Computed values

## NaBiSb2Te2 (#156)
r2SCAN results
net magnetization: 0.00 μB per atom

## hexagonal diamond silicon, +1.5% [1-100]/[11-20] shear strain
GW (G₀W₀@PBE) results
theoretical electronic band gap: 0.73 eV
expt.: unstrained Si (4-layer polytype, P63/mmc): band gap 1.2 eV (optical transmission)

## ThS (Fm-3m)
r2SCAN results
ρ: 9.36 g/cc
E_hull (compound itself excluded from the hull): -126 meV atom⁻¹
E_coh: 6.49 eV per atom
DOS at EF: 0.63 per eV per atom
expt.: density 9.56 g/cm³ (cubic), cohesive energy 6.55 eV per atom (heat of atomization)

## ZrTiSi (R3m)
PBEsol results
remark: without LO-TO splitting
ω_max(Γ): 400 cm^-1

## vanadium dioxyfluoride (#4)
r2SCAN results
ρ: 3.33 g/cc
E_hull (compound itself excluded from the hull): 8 meV atom⁻¹
E_coh: 5.44 eV per atom

## HgTi4TaF4 (R3m), compare: mixture
PBEsol results
V0 (PBEsol): 16.03 Å³/atom
E_f (PBEsol): -1.777 eV per atom

## ThOCl2 (P21/m)
r2SCAN results
high-frequency dielectric constant: 3.99

## Sr2Bi3Sb3 (P4mm)
r2SCAN+rVV10 results
theoretical electronic band gap: 0.00 eV

## HfWC (#156)
SevenNet-0 (machine-learned potential) results
wavenumber of the lowest-lying optical phonon at the Brillouin zone centre (negative if imaginary): 110.0 cm^-1

## In2Ga2AsPSb2 (#8)
PBEsol results
mean atomic volume: 27.6 Å³/atom

## cubic aluminum phosphide, +2% (001) biaxial strain, out-of-plane dimension fixed
GW (G₀W₀@PBE) results
theoretical electronic band gap: 2.24 eV
expt.: unstrained AlP (zincblende, F-43m): band gap 2.52 eV (300 K, indirect)

## CeThO4 (#123)
r2SCAN results
net magnetization: 0.00 μB per atom

## palmierite-type strontium orthovanadate
HSE06 results
theoretical electronic band gap: 5.30 eV
expt.: band gap 3.45 eV (powder, 295 K, UV-visible diffuse reflectance)

## K2NiBr3Cl (#71), double counting: following, kelvin: 600
PBEsol+DMFT at 600 K results
proportion of states on the magnetic ions at the poorer edge of the DMFT band gap, defined as 0 if the gap is absent or set by a broad band: 54 %

## CaMg2WO6 (#14)
PBEsol results
remark: doubtful
direction-averaged hole mass mh (harmonic mean): 2.466 m0

## TiTaS4 (#8)
r2SCAN+rVV10 results
energy barrier for interlayer sliding: 1.40 meV Å⁻²
energy barrier for interlayer sliding at the more resistant gap if two exist: 1.40 meV Å⁻²

## zinc silicon nitride (#166), (0001) plane strained biaxially by -1.6%
PBEsol results
lattice parameter a: 2.773 angstrom
cell parameter along the c axis: 14.98 angstrom
ρ: 6.067 g/cc
mean nearest-neighbour distance: 1.967 angstrom
minimum distance from Si to its nearest neighbors: 1.895 angstrom
longest Si bond length in the first coordination shell: 1.895 angstrom

## hexagonal close-packed magnesium
PBE results
DOS within ~0.4 eV of EF: 0.393 states/eV per atom

## Mg3Ga2Si3N8 (P-4)
r2SCAN+rVV10 results
ρ: 3.97 g/cc
E_hull (compound itself excluded from the hull): 51 meV atom⁻¹
E_coh: 5.21 eV per atom

## Sc2OsPt (#225)
r2SCAN results
ρ: 11.70 g/cc
E_hull (compound itself excluded from the hull): 44 meV atom⁻¹
E_coh: 6.38 eV per atom
DOS at EF: 0.21 per eV per atom

## W2MoO9 (Cmmm), -4.5% biaxial strain in the (010) plane, other dimensions held
PBEsol results
remark: doubtful
direction-averaged hole mass mh (harmonic mean): 1.768 m0
strain energy: 110.1 meV atom⁻¹

## Rb4Te (#166)
rev-vdW-DF2 results
ρ: 2.30 g/cc
E_hull (compound itself excluded from the hull): 77 meV atom⁻¹
DOS at EF: 0.43 per eV per atom

## GeSi7 (#25), under an applied pressure of 1 GPa
LDA results
wavenumber of the lowest-lying optical phonon at the Brillouin zone centre (negative if imaginary): 107.3 cm^-1

## SnS, doped with 10^19.5 cm⁻³ Na, grown at 700 °C with anion share 1
r2SCAN results
log₁₀ of the free-hole density nh in cm⁻³: 20.42
acceptor binding energy: 0.00141 eV
log₁₀ of the charge carried by compensating defects in e per cm³: 15.29
solute supersaturation Δμ: -0.369 eV